crystal & space group & system & functional & cell volume per atom [Å3/atom] & experimental value \\
\hline
Ba$_{2}$V$_{2}$O$_{7}$ & C2/m, #12 & - & PET-MAD-S 1.6+D3(BJ) (machine-learned potential) & 18 & - \\
Au$_{4}$MoO$_{4}$ & I4/mmm, #139 & - & DFT-r2SCAN & 18 & - \\
PdSb2O4 & P4/ncc & - & DFT-r2SCAN & 16 & - \\
TiTaCAs & P6$_{3}$mc, #186 & - & DFT-r2SCAN & 14 & - \\
ZnScGaSe$_{3}$Te & P1, #1 & - & DFT (LDA) & 26 & - \\
NbSn$_{4}$S$_{8}$Se$_{2}$ & C2/m, #12 & - & rev-vdW-DF2 & 23 & - \\
ordered Mg$_{0.25}$Hg$_{0.75}$Te & P$\bar{4}$3m, #215 & - & r2SCAN+rVV10 & 34 & - \\
InSiSe$_{3}$ & C2/m, #12 & - & r2SCAN+rVV10 & 33 & - \\
Pr$_{2}$O$_{2}$S & P$\bar{3}$m1, #164 & ε$_{biax}$ = +1.5% in the (11$\bar{2}$0) plane & SevenNet-l3i5 (machine-learned potential) & 20 & - \\
MgBr$_{2}$·2H$_{2}$O & C2/m, #12 & - & r2SCAN+rVV10 & 14 & - \\
InSc2Al4N7 & R3m & -1% biaxial strain in the (0001) plane & DFT-PBEsol & 12 & - \\
Ag$_{3}$BiSe$_{4}$ & Fmm2, #42 & - & DFT-r2SCAN & 28 & - \\
Ni3AuIn8 & Ibam & - & SevenNet-l3i5 (machine-learned potential) & 20 & - \\
monoclinic FeAsO4 & P21/c & - & r2SCAN+U & 13 & volume = 12.36 Å³/atom (diffraction) \\
Sr$_{2}$P & Cmce, #64 & - & r2SCAN+rVV10 & 42 & - \\
BaRuPF & P4/nmm, #129 & uniaxial strain ε = +1% along [100] & DFT-r2SCAN & 20 & - \\